First-principles data

r2SCAN predicts that HgZn<sub>2</sub>NpO<sub>6</sub> (space group P-1) has an energy of formation of -1.90 eV per atom. r²SCAN with HSE06 band edges gives the interface between YSb and β-Ga<sub>2</sub>O<sub>3</sub>(100) (remark: this method failed its lab check) an electron barrier of 0.29 eV and a hole barrier of 3.90 eV. r²SCAN+rVV10 gives the neutral zinc vacancy (site 3 of 7) in Zn<sub>7</sub>S<sub>4</sub>Te<sub>3</sub> (space group R3m) (42-site supercell, all Δμ = 0 relative to the elemental phases) a defect formation energy of 3.85 eV. r2SCAN gives Cu2ZnSiS4 (space group Pc) an electron mass (at 5° from a) of 0.23 m_e, an electron mass (at 5° from the normal to the ab plane) of 0.25 m_e and an electron mass (along b) of 0.28 m_e. HSE06 gives Pd<sub>2</sub>SbTe<sub>3</sub> (space group P-3m1) a calculated band gap of 0.00 eV. r²SCAN+U predicts that FePO4 (space group P63mc) has an energy above hull of 53 meV/atom and a density of 2.12 g/cm³. In experiments on FePO4 (α, trigonal, P3121), the density is 3.05 g/cm³ (298 K, average of several determinations, X-ray crystal structure). r²SCAN shifted to the HSE06 gap gives CsGaTiO<sub>4</sub> (space group Cm) a refractive index at 589 nm (along b) of 1.74, a refractive index at 589 nm (at 8° from a) of 1.76 and a refractive index at 589 nm (nearly perpendicular to the ab plane) of 1.76. Experiment gives CsGaTiO4 (alloy, Pbcm) a refractive index of 1.776 (at 589 nm, greatest principal value, immersion). a thermal average over PBEsol's bands (fitted to HSE06's) gives AgHgCdAlS<sub>4</sub> (space group I-4) (carriers: electrons) an electrons' conductivity mass on HSE06's bands of 0.206 mₑ. r²SCAN+rVV10 gives LaAuTe2 (space group Pm) a mean electron mass of 0.48 electron masses. r2SCAN predicts that CoNi<sub>2</sub> (space group C2/m) has a states at the Fermi level per eV per atom of its element (Co 3d) of 0.80 and a states at the Fermi level per eV per atom of its element (Ni 3d) of 0.70. r2SCAN predicts that In<sub>3</sub>GaO<sub>6</sub> (space group Cmc2<sub>1</sub>) has an electrons per atom (filled shells, In 5s) of 0.6, a band centre from the valence band top (filled shells, In 5s) of -4.94 eV, an electrons per atom (filled shells, In 5p) of 0.7, a band centre from the valence band top (filled shells, In 5p) of -3.18 eV, an electrons per atom (filled shells, Ga 4s) of 0.5 and a band centre from the valence band top (filled shells, Ga 4s) of -5.60 eV. r2SCAN predicts that Ce<sub>3</sub>Pm<sub>4</sub>SmN<sub>8</sub> (space group R-3m) has an energy of formation of -1.71 eV per atom. r²SCAN+rVV10 gives C<sub>20</sub>H<sub>32</sub>O<sub>2</sub>Si<sub>4</sub> (space group P-1) an energy of formation of -0.27 eV per atom. r²SCAN+rVV10 predicts that a Cr(110)/ZnTiO<sub>3</sub>(0001) stack (remark: this method failed a lab check: a work of adhesion's change between two substrates) has a work of separation of 1.47 J/m², a work of adhesion (at most twice the metal's surface energy) of 1.47 J/m² and a contact angle of 122 degrees. r2SCAN gives LaCuH4 (space group P21/m) a reflectance (450 nm) of 29 %, a reflectance (550 nm) of 38 %, a reflectance (633 nm) of 41 % and a reflectance (650 nm) of 41 %. r2SCAN predicts that Sc<sub>2</sub>VAuN (space group P4/mmm) has a plasma frequency of 2.31 eV, a rms Fermi velocity of 2.70 ×10⁵ m/s, a resistivity times mean free path of 28.5 ×10⁻¹⁶ Ω m², a lowest plasma frequency of 1.97 eV, a highest plasma frequency of 2.87 eV and a resistivity times mean free path along best axis of 19.9 ×10⁻¹⁶ Ω m².